Simulation summary

r2SCAN meta-GGA run on NiAs-type chromium(II) telluride finished: thermal expansion at 300 K (a) = 11.8 ppm/K, thermal expansion at 300 K (b) = 11.8 ppm/K, thermal expansion at 300 K (c) = 24.0 ppm/K; vs experimental value: linear thermal expansion coefficient = -9.6 10⁻⁶/K (280 to 340 K, variable-temperature X-ray diffraction)
r2SCAN meta-GGA run on hexagonal YSi2 (yttrium disilicide) in P6/mmm finished: thermal expansion at 300 K (a) = 21.0 ppm/K, thermal expansion at 300 K (b) = 21.0 ppm/K, thermal expansion at 300 K (c) = 24.0 ppm/K; vs experimental value: YSi2 (phase not stated): linear thermal expansion coefficient = 7.8 10⁻⁶/K
r2SCAN meta-GGA run on tetragonal silver gallium disulfide finished: thermal expansion at 300 K (a) = 13.1 ppm/K, thermal expansion at 300 K (b) = 13.1 ppm/K, thermal expansion at 300 K (c) = -4.5 ppm/K; vs experimental value: linear thermal expansion coefficient = 20.1 10⁻⁶/K (in the basal plane, 298 to 973 K), linear thermal expansion coefficient = -13.2 10⁻⁶/K (along c, 298 to 523 K)
r²SCAN+U+rVV10 run on monoclinic SnMoO2 in P2/c finished: thermal expansion at 300 K (a) = 5.8 ppm/K, thermal expansion at 300 K (b) = 0.4 ppm/K, thermal expansion at 300 K (c) = 13.0 ppm/K
r2SCAN meta-GGA run on scheelite-type BaMoO4 in I41/a finished: thermal expansion at 300 K (a) = 5.8 ppm/K, thermal expansion at 300 K (b) = 5.8 ppm/K, thermal expansion at 300 K (c) = 23.0 ppm/K; vs experimental value: linear thermal expansion coefficient = 8.53 10⁻⁶/K (powder, 298 to 1273 K, high-temperature X-ray diffraction)
r²SCAN+rVV10 run on tetragonal CuGa2AsTe2 in I-4m2 finished: thermal expansion at 300 K (a) = 6.8 ppm/K, thermal expansion at 300 K (b) = 6.8 ppm/K, thermal expansion at 300 K (c) = 10.3 ppm/K